Simulation summary

| formula | space group | case | method | remark | result | measured |
|---|---|---|---|---|---|---|
| orthorhombic NbV2Mo | Pmma | - | r2SCAN meta-GGA | - | ρλ along the worst axis 13.3 ×10⁻¹⁶ Ω m² | - |
| Co3Al2Si3O12 | Ia-3d | - | r2SCAN+U | - | dNN(Si–O) 1.64 angstrom; dNN(Al–O) 1.89 angstrom; dNN(Co–O) 2.21 angstrom | - |
| tetragonal Ba2ScZr2N3 | P4/nmm | - | r2SCAN meta-GGA | - | V/N 27.0 A^3/atom | - |
| triclinic C7H17Cl2F3N2O4Pt | P-1 | - | r2SCAN+rVV10 | - | V/N 9.5 A^3/atom | - |
| Mo0.5W0.5Se2/MoSeS bilayer | - | - | r2SCAN+rVV10 with HSE06 band edges | this method failed a lab check: barrier for holes | valence band offset ΔEv (positive if lower in Mo0.5W0.5Se2) -0.832 eV | - |
| cubic Ti6PdAu | Pm-3 | - | r2SCAN meta-GGA | - | D(E) averaged from about 0.4 eV below to about 0.4 eV above EF 1.141 states/eV per atom | - |
| triclinic CaGe2O5 | P-1 | - | r2SCAN meta-GGA | - | V/N 11.1 A^3/atom | volume 11.35 Å³/atom (diffraction) |
| tetragonal Ir4Co5 | I4/mmm | (1 0 0) surface plane, thickness t = 7.7 Å | r2SCAN+rVV10 | - | D(E) averaged from about 0.2 eV below to about 0.2 eV above EF 1.126 states/eV per atom; spin polarization around the Fermi energy -28.33 %; maximum site-projected spin moment 2.157 μ_B | - |
| W3Ta on top of HfO2 | - | - | r2SCAN meta-GGA | a learned potential made the glass | work function of the metal surface exposed by separating the interface 4.057 eV; unrelaxed work of adhesion 3.126 J/m2 | - |
| tetragonal HgBeS2 | I-42d | - | r2SCAN meta-GGA | - | lattice thermal conductivity κa at room temperature from r2SCAN BTE calculations 2.15 W/mK; b-axis lattice thermal conductivity at room temperature from the Boltzmann transport equation with r2SCAN 2.15 W/mK; κph ∥ c (300 K, BTE, r2SCAN) 1.80 W/mK; mean free path above which phonons carry half of the heat at room temperature (Boltzmann transport, r²SCAN) 18.9 nm; κL (avg., isotopically pure, 300 K, r2SCAN-BTE) 2.05 W/mK; four-phonon scattering rate of heat-carrying phonons normalized to their total rate at room temperature (Boltzmann equation, r2SCAN functional) 25.3 % | - |
| tetragonal ScHfRuGa | P4mm | - | r2SCAN meta-GGA | - | zz component of the Sc electric-field-gradient tensor in its principal axis system -0.57 ×10²¹ V/m²; scandium electric field gradient (EFG) asymmetry parameter 0.00; magnitude of e²qQ/h at the Sc site 3.03 MHz; Sc NQR frequency ν_NQR (highest line) 0.649 MHz; zz component of the Hf electric-field-gradient tensor in its principal axis system 4.08 ×10²¹ V/m²; hafnium electric field gradient (EFG) asymmetry parameter 0.00 | - |
| cubic Rb2NaNF6 | Fm-3m | - | r2SCAN meta-GGA | doubtful | hole eff. mass (directional harmonic avg.) 6.780 m_0 | - |
| scheelite-type KReO4 | - | (1 0 1) surface plane, outermost layer O, subsurface O, Re and O | r2SCAN meta-GGA | - | E − E_VBM of occupied surface states 0.45 eV; azimuthally averaged tensile surface stress 0.1 N/m | - |
| cubic VCrFeSi | F-43m | - | r2SCAN meta-GGA | - | average Bader charge of V 0.89 e; average Bader charge of Cr 0.18 e; average Bader charge of Fe -0.55 e; average Bader charge of Si -0.51 e | - |
| monoclinic Zn3TeS2 | Cc | - | r2SCAN meta-GGA | - | constant-volume specific heat (Cv, 298 K) 0.358 kJ/(kg K) | - |
| orthorhombic BaMnZnSe3 | Cmcm | - | EV93 | not the ground state | maximum site-projected spin moment 4.396 μ_B | - |
| tetragonal Fe2Cu4InGa | P4/mmm | at the lattice parameters of Fe2Rh4InGa | r2SCAN meta-GGA | - | D(E) averaged from about 0.2 eV below to about 0.2 eV above EF 0.667 states/eV per atom; spin polarization around the Fermi energy -62.60 %; maximum site-projected spin moment 3.045 μ_B | - |
| rhombohedral LaCu4P2 | R-3m | - | r2SCAN meta-GGA | - | reflection dip wavelength λ_dip 440 nm; reflectivity at the dip 41 % | - |
| monoclinic Fe2Pd6Ag | C2/m | (1 0 0) surface plane, thickness t = 8.1 Å | r2SCAN meta-GGA | - | D(E) averaged from about 0.2 eV below to about 0.2 eV above EF 0.506 states/eV per atom; spin polarization around the Fermi energy -39.93 %; maximum site-projected spin moment 3.440 μ_B | - |
| tetragonal Ba3Sn2 | P4_32_12 | n-type carriers | r2SCAN + spin-orbit coupling | The undoped crystal's own electrons and holes change the coefficient by 10 μV/K or more up to 10¹⁹ per cm³ at 600 K and up to 10²⁰ at 900 K, and the second set's often at heavier doping and lower temperature too. Those values hang on the gap, and on giving electrons and holes the same relaxation time. r2SCAN usually makes a gap too narrow. HSE06 gives these bands a gap of 0.71 eV | Seebeck coefficient S at T = 900 K and doping concentration 1e+18 cm⁻³ -114 uV/K; Seebeck coefficient S at T = 900 K and doping concentration 1e+19 cm⁻³ -182 uV/K; Seebeck coefficient S at T = 900 K and doping concentration 1e+20 cm⁻³ -314 uV/K; Seebeck coefficient S at T = 900 K and doping concentration 1e+21 cm⁻³ -156 uV/K | - |
| a-SiH (atomic ratio Si:H = 95:5, 2.381 g/cc) | - | - | r2SCAN+rVV10 | a learned potential made the glass | minimum thermal conductivity at room temperature (Cahill-Pohl model) 1.1 W/mK; high-T Cahill-Watson-Pohl minimum thermal conductivity 1.3 W/mK; longitudinal elastic wave speed 7.80 km s⁻¹; transverse sound velocity 4.41 km s⁻¹ | - |
| tetragonal Sc3Ru2Si | P4/mmm | - | HSE06 hybrid DFT | - | calculated bandgap 0.00 eV | - |
| Co2CuSi2 | P4/mbm | - | r2SCAN meta-GGA | - | net magnetic moment μ 0.00 μB per atom | - |
| tetragonal YMg4In2 | P4_2/mnm | - | r2SCAN meta-GGA | - | ⟨V_Bader⟩(Y) 20.5 Å3; ⟨V_Bader⟩(Mg) 10.7 Å3; ⟨V_Bader⟩(In) 52.5 Å3 | - |